DFT results

- CuMg14CoO16 in Pmmm: hybrid DFT (HSE06) largest absolute integrated magnetization in any Co atomic sphere 2.59 Bohr magnetons, largest absolute integrated magnetization in any Cu atomic sphere 0.72 Bohr magnetons
- Mn2Ti3Sn(PO4)6 in R3: hybrid DFT (HSE06) largest absolute integrated magnetization in any Mn atomic sphere 4.37 Bohr magnetons, largest absolute integrated magnetization in any Ti atomic sphere 0.69 Bohr magnetons
- Ba2Ag2F7 in C2/m: hybrid DFT (HSE06) largest absolute integrated magnetization in any Ag atomic sphere 0.32 Bohr magnetons, largest absolute integrated magnetization in any F atomic sphere 0.16 Bohr magnetons
- NdYBr5 in P21/m: hybrid DFT (HSE06) (remark: 4f moments left out) largest absolute integrated magnetization in any Nd atomic sphere 0.17 Bohr magnetons, largest absolute integrated magnetization in any Y atomic sphere 0.17 Bohr magnetons
- Ti3NbO8 in P2/m: hybrid DFT (HSE06) largest absolute integrated magnetization in any Ti atomic sphere 0.19 Bohr magnetons
- BaCo2(PO4)2 in P21/c: hybrid DFT (HSE06) largest absolute integrated magnetization in any Co atomic sphere 2.56 Bohr magnetons
- C6H10CuN2O6S in P-1: hybrid DFT (HSE06) largest absolute integrated magnetization in any Cu atomic sphere 0.76 Bohr magnetons
- RbLiMnCl4 in P21/m: hybrid DFT (HSE06) largest absolute integrated magnetization in any Mn atomic sphere 4.43 Bohr magnetons
- Li5Cr2O8 in P-1: hybrid DFT (HSE06) largest absolute integrated magnetization in any Cr atomic sphere 0.70 Bohr magnetons
- LiAgUBr6 in Pnn2: hybrid DFT (HSE06) largest absolute integrated magnetization in any U atomic sphere 1.94 Bohr magnetons
- NaUGeO5 in C2/c: hybrid DFT (HSE06) largest absolute integrated magnetization in any U atomic sphere 0.88 Bohr magnetons
- TiNiIrAl in F-43m: hybrid DFT (HSE06) largest absolute integrated magnetization in any Ni atomic sphere 1.07 Bohr magnetons, largest absolute integrated magnetization in any Ti atomic sphere 0.12 Bohr magnetons
- TbCdCr2O8 in I-4m2: hybrid DFT (HSE06) (remark: 4f moments left out) largest absolute integrated magnetization in any Cr atomic sphere 0.78 Bohr magnetons
- YUSi2O8 in I-4m2: hybrid DFT (HSE06) largest absolute integrated magnetization in any U atomic sphere 0.90 Bohr magnetons
- Ce2Os2Si2C in C2/m: hybrid DFT (HSE06) largest absolute integrated magnetization in any Ce atomic sphere 0.94 Bohr magnetons
- Li2TiVO4 in P2/m: hybrid DFT (HSE06) largest absolute integrated magnetization in any V atomic sphere 1.96 Bohr magnetons
- SrEuNiWO6 in F-43m: hybrid DFT (HSE06) largest absolute integrated magnetization in any Eu atomic sphere 6.86 Bohr magnetons, largest absolute integrated magnetization in any Ni atomic sphere 1.72 Bohr magnetons
- NaFeBr3 in Ama2: hybrid DFT (HSE06) largest absolute integrated magnetization in any Fe atomic sphere 3.53 Bohr magnetons
- RbTlRhCl6 in P312: hybrid DFT (HSE06) largest absolute integrated magnetization in any Tl atomic sphere 0.27 Bohr magnetons
- Ca8Mn5Ti3O23 in Pmm2: hybrid DFT (HSE06) largest absolute integrated magnetization in any Mn atomic sphere 3.29 Bohr magnetons
- BaVF6 in P-1: hybrid DFT (HSE06) largest absolute integrated magnetization in any V atomic sphere 0.77 Bohr magnetons
- Cs2PbCo3F12 in P-1: hybrid DFT (HSE06) largest absolute integrated magnetization in any Co atomic sphere 3.16 Bohr magnetons, largest absolute integrated magnetization in any F atomic sphere 0.14 Bohr magnetons
- Rb2CuVBr6 in P-3m1: hybrid DFT (HSE06) largest absolute integrated magnetization in any V atomic sphere 1.86 Bohr magnetons
- molybdenum(V) fluoride in C2/m: hybrid DFT (HSE06) largest absolute integrated magnetization in any Mo atomic sphere 0.49 Bohr magnetons
- orthorhombic CrVO4 in Cmcm: hybrid DFT (HSE06) largest absolute integrated magnetization in any Cr atomic sphere 2.42 Bohr magnetons; vs measured: ordered moment = 2.1 μB (powder, for Cr, 4.2 K, low-resolution neutron diffraction)
- Sr3Ni2CmO8 in Amm2: hybrid DFT (HSE06) largest site-projected moment magnitude in the curium atomic spheres 6.47 Bohr magnetons, largest absolute integrated magnetization in any Ni atomic sphere 0.93 Bohr magnetons, largest absolute integrated magnetization in any O atomic sphere 0.14 Bohr magnetons
- NaCuGaF6 in P-31c: hybrid DFT (HSE06) largest absolute integrated magnetization in any Cu atomic sphere 0.83 Bohr magnetons
- saltonseaite (K3NaMnCl6): hybrid DFT (HSE06) largest absolute integrated magnetization in any Mn atomic sphere 4.50 Bohr magnetons
- YMg30VO32 in P4/mmm: hybrid DFT (HSE06) largest absolute integrated magnetization in any V atomic sphere 2.24 Bohr magnetons
- CsK2CrO4 in I-42m: hybrid DFT (HSE06) largest absolute integrated magnetization in any Cr atomic sphere 0.78 Bohr magnetons
- C13H13CuKN2O3S in P-1: hybrid DFT (HSE06) largest absolute integrated magnetization in any Cu atomic sphere 0.71 Bohr magnetons
- dimanganese trisulfate in C2/c: hybrid DFT (HSE06) largest absolute integrated magnetization in any Mn atomic sphere 3.36 Bohr magnetons